Simulation summary

Within vdW-DF-C09, In₂PbCl₆ (R3) is found to have a cell volume per atom of 25.9 A^3/atom.
Within r²SCAN, Y₃Co₂Ge₃ (Cmcm) is found to have a cell volume per atom of 19.1 A^3/atom.
Sb4Se4I3Cl (Cm) was studied in PET-OMat-S+D3(BJ) (machine-learned potential), where its cell volume per atom equals 31.1 A^3/atom.
Within MACE-MPA-0 (machine-learned potential), MgZnO₂ (I-42d) is found to have a cell volume per atom of 12.3 A^3/atom.
Within r²SCAN, NdMnGe (P4/nmm) is found to have a cell volume per atom of 21.7 A^3/atom.
Within r²SCAN, Ag₂GeSSe₂ (Imm2) is found to have a cell volume per atom of 24.3 A^3/atom.
Within r²SCAN, NaNiO2 (P21/c) is found to have a cell volume per atom of 9.8 A^3/atom. Experimentally, NaNiO2 (C2/m) has a volume of 9.98 Å³/atom (diffraction).
Mg₅S₄Se (R3m) was studied in GGA-PBEsol, where its cell volume per atom equals 23.2 A^3/atom.
Within r²SCAN, Mn₆Ga₂Ge (C2/m) is found to have a cell volume per atom of 14.0 A^3/atom.
Si₂ClF₅ (I4mm) was studied in GGA-PBEsol (remark: doubtful), where its cell volume per atom equals 20.9 A^3/atom.
Within PET-MAD-S 1.6 (machine-learned potential), Al₂PBi (I-42d) is found to have a cell volume per atom of 25.7 A^3/atom.